DFT results

r2SCAN+D3(BJ) predicts that lutetium(III) sulfide [Pnma, no. 62] (remark: without LO-TO splitting) has a highest zone-center phonon frequency of 360 cm-1. Measurements on Lu2S3 (R-3c) find a highest zone-centre phonon of 312 cm⁻¹ (doped, highest Raman peak).
r2SCAN+rVV10 predicts that C3H7CdNO6 [Pna21, no. 33] has an electrons per atom (filled shells, N 2p) of 4.2, a band centre from the valence band top (filled shells, N 2p) of -6.90 eV, an electrons per atom (filled shells, H 1s) of 0.6, a band centre from the valence band top (filled shells, H 1s) of -6.21 eV, an electrons per atom (filled shells, Cd 4d) of 10 and a band centre from the valence band top (filled shells, Cd 4d) of -5.66 eV.
r2SCAN+rVV10 gives Fd-3m YNi2(100) on Pnma Co2Si(100) a work of separation of 3.99 J/m², a shortest distance across of 2.24 Å and a contact potential of -1.37 eV.
r2SCAN+rVV10 gives body-centered cubic W (100) on a tetragonal Sr4P2O (001) substrate (remark: this method failed a lab check: work of separation) a work of separation of 1.62 J/m².